First-principles data

* K2PbH2S3 in Cm: r2SCAN+rVV10 volume per atom 23 Å³/atom
* tantalum dioxychloride in P4/mmm: GGA-PBEsol computed energy band gap 1.1 eV
* Zr2Ga3Sn in Pmma: r²SCAN calculated density 7.41 g/cc, energy relative to competing phases 39 meV per atom, cohesion energy 4.40 eV atom⁻¹, density of states at the Fermi energy 0.32 per eV per atom
* AlB2-type lutetium diboride in P6/mmm: GGA-PBE volume per atom 11 Å³/atom; vs measured: volume 11.26 Å³/atom (diffraction)
* lanthanum aluminum germanide in I41md, (001) biaxial strain, ε = +3.6%: GGA-PBEsol volume per atom 24 Å³/atom; vs measured: unstrained LaAlGe (I41md): volume 23.23 Å³/atom (diffraction)
* Ag3Pt in Pm-3m: GGA-PBEsol (remark: doubtful) shear modulus (VRH average) 43.35 GPa, Voigt-Reuss-Hill Poisson ratio ν_VRH 0.370, polycrystalline longitudinal sound velocity 3.970 km s⁻¹, shear sound speed (polycrystalline) 1.801 km s⁻¹, Θ_D (elastic) 239.3 K
* tungsten thiotetrabromide in I4: HSE computed energy band gap 2.2 eV
* RhPdSi in F-43m: GGA-PBEsol calculated density 9.03 g/cc, density of states at the Fermi energy 0.39 per eV per atom
* BaNi2F6 in Fm-3m: constrained RPA (on PBEsol's bands without spin) cRPA Hubbard U for the frontier d bands 7.9 eV, intra-atomic exchange parameter J_cRPA for the frontier d states 0.65 eV, frontier d-band interaction-to-bandwidth ratio U/W (cRPA) 3.27, ion-to-ion electron-transfer cost over the orbitals' spread due to hopping 4.66
* InBNP in P3m1: r²SCAN formation energy per atom -0.3 eV atom⁻¹
* inverse perovskite Sr3PbO: r²SCAN volume per atom 28 Å³/atom; vs measured: volume 27.32 Å³/atom (diffraction)
* SrPbHf2S6 in Amm2: PW91 computed energy band gap 1.0 eV
* Li3BiN2 in P-3m1: HSE computed energy band gap 1.0 eV
* Eu2SiN3H in Immm: r²SCAN bulk modulus B 153 GPa
* CaTi2Cr2O9 in Pmmn: PBE+U largest local spin magnetic moment μ_spin 2.090 Bohr magnetons
* Rb3LuF6 in P21/c: r²SCAN total magnetic moment per atom 0.0 Bohr magnetons per atom